DFT results

When Rb2Ni3Te4 in Fmmm, No. 69 is calculated with PBE, the ρ is 5.13 g cm⁻³, the energy above the lowest-energy combination of other phases is 17 meV atom⁻¹ and the cohesive energy is 3.28 eV atom⁻¹.
We ran r²SCAN on FeCo5Pt2 in P4/mmm and found that its formation energy per atom is -0.12 eV atom⁻¹.
When CdBeSSe in P3m1 is calculated with LDA, the bulk modulus B is 71 GPa.
When Ga2ReO6 in P4_2/mnm, No. 136 is calculated with r²SCAN, the formation energy per atom is -1.88 eV atom⁻¹.
We ran HSE06 on La3CN in C2/m, No. 12 and found that its formation energy per atom is -0.59 eV atom⁻¹.
We ran r2SCAN+U on Li2CoF5 in C2/c and found that its mean atomic volume is 10.2 Å³ per atom.
We ran r2SCAN+U on MnB2O4 in C2/c, No. 15 and found that its ρ is 3.95 g cm⁻³ and its energy above the lowest-energy combination of other phases is 27 meV atom⁻¹.
When LiAgPo in F-43m, No. 216 is calculated with r2SCAN+rVV10, the mean atomic volume is 25.6 Å³ per atom.
When RuCu4Al7 in R-3m, No. 166 is calculated with r²SCAN, the formation energy per atom is -0.33 eV atom⁻¹.
We ran r²SCAN on Ba2CaNbO5(OH) in Cm, No. 8 and found that its ρ is 5.34 g cm⁻³ and its cohesive energy is 5.82 eV atom⁻¹.
We ran HSE06 on Mg3Ti2O5 in P-3m1, No. 164 and found that its calculated bandgap energy is 1.16 eV.
When a 2D sheet of In2TeSe in Cm, No. 8 (layer count 1) is calculated with PBE+D3(BJ), the cleavage energy is 0.30 J/m2.
We ran r2SCAN+rVV10 on LiAuO2 in C2/m, No. 12 and found that its ρ is 8.89 g cm⁻³, its energy above the lowest-energy combination of other phases is 79 meV atom⁻¹ and its cohesive energy is 3.75 eV atom⁻¹.
We ran LDA against the same structure on rock-salt HfN (compare: structure) and found that its relative energy ΔE_LDA with respect to the trial's reported lower-energy structure is 16 meV atom⁻¹.
When Cs2ThI6 in P-3m1 is calculated with r2SCAN+rVV10, the formation energy per atom is -1.63 eV atom⁻¹.
When Pd2NiPtGe4 in Pm, No. 6 is calculated with optB88-vdW, the calculated bandgap energy is 0.00 eV.
When Li2ZnGeS4 in Pmn2_1, No. 31 is calculated with HSE06, the formation energy per atom is -1.01 eV atom⁻¹.
We ran PET-OMat-S (machine-learned potential) on B2AlPSb2 in I-4m2, No. 119 and found that its formation energy per atom is 0.28 eV atom⁻¹.
We ran r²SCAN on Y2Th5O13 in R3m, No. 160 and found that its mean atomic volume is 14.9 Å³ per atom.
We ran PBEsol on D022 TaAl3 in I4/mmm, No. 139 (remark: doubtful) and found that its room-temperature resistivity is 23.7 μΩ·cm. As measured, TaAl3 (I4/mmm) has a resistivity of 141.9 μΩ cm.
We ran r²SCAN on CoAuAl2 in Fm-3m, No. 225 and found that its wavenumber of the lowest-lying optical phonon at the Brillouin zone centre (negative if imaginary) is 110.9 cm^-1.
We ran r2SCAN+rVV10 on Ti2CN in R-3m, No. 166 and found that its formation energy per atom is -1.56 eV atom⁻¹.
When B2 HfRu in Pm-3m is calculated with PBEsol, the ρ is 14.13 g cm⁻³, the mean nearest-neighbour distance is 2.774 Å, the cell parameter a is 3.203 Å and the mean distance between the hafnium site and the 8 closest atoms is 2.774 Å. In experiments on it, a = 3.233 Å (diffraction).
When TlSnI3 in Pnma, No. 62 is calculated with r2SCAN+rVV10, the mean atomic volume is 39.0 Å³ per atom.
We ran GLLB-SC on 3R-CuAlO2 (-0.5% biaxial strain parallel to (0001)) and found that its calculated minimum vertical band gap is 4.490 eV.
When TaCl4 in C2/m, No. 12 is calculated with HSE06, the calculated min. direct gap is 2.15 eV and the calculated E_gap with SO coupling is 2.10 eV.
When SrZn3Te4 in I-42m is calculated with HSE06, the net magnetic moment μ is 0.00 μ_B/atom.
When Cs2KScBr6 in Fm-3m is calculated with the RPA on the volume (on PBEsol's orbitals), the V0 (RPA) is 36.89 Å³ per atom.
We ran rev-vdW-DF2 on Pd2I3Cl in Pc, No. 7 and found that its ρ is 5.90 g cm⁻³.
We ran TPSS on Ba2CaN2 in I4/mmm, No. 139 and found that its mean atomic volume is 25.8 Å³ per atom.
When K2B12H3Br9 in R3, No. 146 is calculated with HSE06, the calculated min. direct gap is 4.93 eV.
We ran r²SCAN on K3NiSiO5 in C2/m (remark: the magnetic order is undecided) and found that its maximum local magnetic moment is 0.62 μB, its Js is 0.07 T and its energy by which FM order is favored over the best competing order is 0.0 meV per magnetic atom.